Simulation summary

Ga2Al2NP3 (space group P3m1), (11-20) slab, 9.2 Å thick; PBEsol+D3 (remark: doubtful: it includes the strain energy of another functional's geometry); surface energy γ: 0.61 J m-2
Ba2HfTe2S2 (space group I4/mmm); r2SCAN+rVV10; stiffness matrix element C11: 118 GPa; stiffness matrix element C12: 40.1 GPa; stiffness matrix element C13: 18.7 GPa; stiffness matrix element C33: 86.1 GPa; stiffness matrix element C44: 16.4 GPa; stiffness matrix element C66: 41.4 GPa
W2Cu3Ga8 (space group I-43d); r²SCAN; shear elastic modulus: 63.5 GPa; modulus of elasticity in tension: 163 GPa; Poisson ratio (ν): 0.28; density ρ: 8.76 g/cc; bulk modulus: 124 GPa; universal anisotropy index A^U: 0.68
Ca3Zn3Te2O12 (space group Ia-3d), vacancy on the Ca sublattice; r2SCAN with HSE06 band edges; emission FWHM at room temperature for electron capture in charge state -1: 0.65 eV
MgGa2O4 (space group P4122), Sm on Mg's site; r2SCAN with HSE06 band edges (remark: further charges may be stable; 4f levels left out); ε(0/1+) − E_v: 4.71 eV; E_c − ε(0/1+): 0.04 eV
SnGe6Se3Te4 (space group R3m), (0001)-plane biaxial strain: +0.75%; r2SCAN+rVV10; cell volume per atom: 26.0 Å3/atom
CuNi4InSe8 (copper nickel indium selenide) (space group F-43m); r²SCAN; number of 5p electrons per indium atom in filled states: 1.7; number of 4p electrons per selenium atom in filled states: 4.6; centroid of the occupied Se 4p PDOS (E_F = 0): -3.53 eV
La-Co-Ni compound La2CoNi2 (space group Immm); r²SCAN; cell volume per atom: 19.7 Å3/atom
CsRbAuP (cesium rubidium gold phosphide) (space group P21/m); r2SCAN+rVV10; formation energy from the elements: -0.57 eV/atom
K3Ni2O4 (potassium nickel oxide) (space group P21/m); r2SCAN+U; cell volume per atom: 15.9 Å3/atom [measured: K3Ni2O4 (Cmcm): volume = 16.02 Å³/atom (diffraction)]
ErBi2O4Cl (space group P4/mmm), at 300 K; r²SCAN; median heat-carrier speed in the most thermally conductive direction: 2.0 km s⁻¹; median heat-carrier lifetime in the most thermally conductive direction: 11 ps
Sc-Pd-Al compound ScPd2Al3 (space group P6/mmm); r2SCAN-L; cell volume per atom: 16.6 Å3/atom